C14 Laves phase MgZn2: theory against experiment

C12. Calculations give 57.2 GPa with r2SCAN. In the lab it is 45.5 GPa (single crystal, single-crystal measurement) and 45.45 GPa.

Heat capacity at 300 K. Calculations give 74.1 J/(K mol MgZn2) with r2SCAN. Experiment gives 75 J/(mol K) (heat capacity, 290 to 373 K, mean over 17-100 C), 74.1 J/(mol K) (heat capacity, 298 K) and 74.6 J/(mol K) (heat capacity, 298 K).

Bulk modulus. Calculations give 75.6 GPa with r2SCAN, 78 GPa with r2SCAN+rVV10 and 74 GPa with PBEsol. Measurements give 60.2 GPa (single crystal, Hill average of measured single-crystal elastic constants) and 59.4 GPa (C14).

C33. Calculations give 155 GPa with r2SCAN. Experiment gives 126.4 GPa (single crystal, single-crystal measurement).

Formation energy. Calculations give -0.158 eV/atom with r2SCAN+rVV10, -0.164 eV/atom with LDA, -0.141 eV/atom with PBE, -0.139 eV/atom with PET-OMat-S (machine-learned potential), -0.131 eV/atom with optB86b-vdW, -0.13 eV/atom with MACE-MPA-0 (machine-learned potential), -0.15 eV/atom with PET-OMAD-S (machine-learned potential), -0.13 eV/atom with SevenNet-0 (machine-learned potential), -0.165 eV/atom with r2SCAN and -0.138 eV/atom with PBEsol. Experiment gives -32.7 kJ/mol, or -0.113 eV/atom (formation enthalpy, 298 K, tin solution calorimetry) and -41.4 kJ/mol, or -0.143 eV/atom (formation enthalpy, 298 K, acid solution calorimetry).

Melting point. Calculations give 915 K with PET-MAD corrected by r2SCAN, by thermodynamic integration. In the lab it is 590 °C, or 863 K (congruent, thermal analysis).

Shear modulus. Calculations give 42 GPa with r2SCAN, 37 GPa with PBEsol and 44 GPa with r2SCAN+rVV10. In the lab it is 32.6 GPa (single crystal, Hill average of measured single-crystal elastic constants).

C11. Calculations give 136 GPa with r2SCAN. Experiment gives 107.2 GPa.